| Compound | Space group | Theory | 300 K volume [Å3/atom] | Mass density at 300 K [g/cm3] | Static bulk modulus [GPa] | Bulk modulus (0 K) [GPa] | Bulk modulus (300 K) [GPa] | Isobaric heat capacity at 300 K [J/(mol K)] | lab value |
|---|---|---|---|---|---|---|---|---|---|
| mu-phase Ta$_{7}$Fe$_{6}$ | - | r2SCAN meta-GGA | 14.92 | 13.71 | 200 | 198 | 195 | 312 | - |
| cubic BaSnO$_{3}$ | - | r2SCAN meta-GGA | 14.27 | 7.07 | 158 | 154 | 151 | 105.0 | volume 13.87 Å³/atom (diffraction), density 7.24 g/cm³, bulk modulus 176 GPa (cubic perovskite, powder, 300 K, high-pressure synchrotron x-ray diffraction) |
| SnO$_{2}$ | Pbcn | r2SCAN meta-GGA | 12.10 | 6.89 | 194 | 190 | 189 | 55.8 | SnO2 (P42/mnm): volume 11.92 Å³/atom (diffraction), heat capacity 53.2 J/(mol K) (298.15 K); SnO2 (cassiterite (rutile structure), P42/mnm): bulk modulus 212.3 GPa (298 K, adiabatic); SnO2 (tetragonal, P42/mnm): density 7 g/cm³ |
| TaW$_{3}$ | Immm | r2SCAN meta-GGA | 16.40 | 18.54 | 289 | 287 | 285 | 96.4 | - |
| 1T-Ta$_{2}$CS$_{2}$ | - | r2SCAN+rVV10 | 16.16 | 9.00 | 57 | 54 | 52 | 104.0 | - |
| stillwellite-type LaGeBO$_{5}$ | P3$_{1}$ | r2SCAN meta-GGA | 12.30 | 5.10 | 142 | 139 | 138 | 134.4 | volume 12.23 Å³/atom (diffraction) |
| ordered In$_{0.5}$Ga$_{1.5}$O$_{3}$ | P$\bar{1}$ | r2SCAN meta-GGA | 11.47 | 6.08 | 163 | 159 | 158 | 94.0 | - |
| β-TaON | P2$_{1}$/c | r2SCAN meta-GGA | 10.75 | 10.87 | 291 | 284 | 282 | 53.4 | volume 10.66 Å³/atom (diffraction) |
| Bi2MgO6 | P42/mnm | r2SCAN meta-GGA | 12.85 | 7.73 | 139 | 134 | 133 | 176.4 | - |
| 2H-MoS$_{2}$ | P6$_{3}$/mmc | r2SCAN+rVV10 | 18.37 | 4.82 | 35 | 34 | 32 | 62.7 | volume 17.86 Å³/atom (diffraction), density 5.06 g/cm³ (molybdenite), bulk modulus 53.4 GPa (powder, energy-dispersive synchrotron XRD in a diamond anvil cell), heat capacity 15.19 cal/(mol K) (hexagonal) |
| ordered Ba$_{0.25}$Sr$_{0.75}$O | Cmmm | r2SCAN meta-GGA | 18.46 | 5.22 | 88 | 86 | 83 | 46.4 | - |
| Rh$_{2}$Al$_{5}$ | P6$_{3}$/mmc | r2SCAN meta-GGA | 15.27 | 5.29 | 142 | 139 | 136 | 156.8 | - |